Calculated properties

* RuOF2 (space group P21/c): r²SCAN volume 12.9 Å³/atom
* Pb$_2$ZnSSe$_2$ (space group No. 164): TM volume 24.2 Å³/atom
* C6H7NS (space group P-1): r2SCAN+rVV10 volume 9.8 Å³/atom; vs experiment: volume = 10.56 Å³/atom (293 K, diffraction)
* AgCuZnSiSe$_4$ (space group No. 82), +1% biaxial strain in the (100) plane: PET-MAD-S 1.6 (machine-learned potential) volume 22.8 Å³/atom
* SrAg$_2$SeTe (space group No. 156), +1.5% biaxial strain in the (10-10) plane: r²SCAN volume 27.6 Å³/atom
* Mg$_3$SeS$_2$ (space group No. 9): r²SCAN volume 23.8 Å³/atom
* MnZr$_2$Se$_4$ (space group No. 12): r²SCAN volume 22.3 Å³/atom
* iridium (Ir), -0.8% biaxial strain in the (111) plane: PET-OMAD-S (machine-learned potential) volume 13.9 Å³/atom; vs experiment: unstrained Ir (Fm-3m): volume = 14.15 Å³/atom (diffraction)
* C$_{12}$H$_{12}$N$_2$Te$_2$ (space group No. 2), at 3 GPa: r2SCAN+D3(BJ) (remark: doubtful: the cell isn't fully relaxed) volume 9.7 Å³/atom; vs experiment: C12H12N2Te2 (P-1) at ambient pressure: volume = 11.63 Å³/atom (93 K, diffraction)
* PbVO(PO$_4$) (space group No. 2): r2SCAN+U volume 12.9 Å³/atom
* GaTi2VO8 (space group Pc): r2SCAN+rVV10 volume 9.9 Å³/atom
* AlPO4 (space group P-43n): r2SCAN+rVV10 volume 19.0 Å³/atom; vs experiment: volume = 20.21 Å³/atom (20 K, diffraction)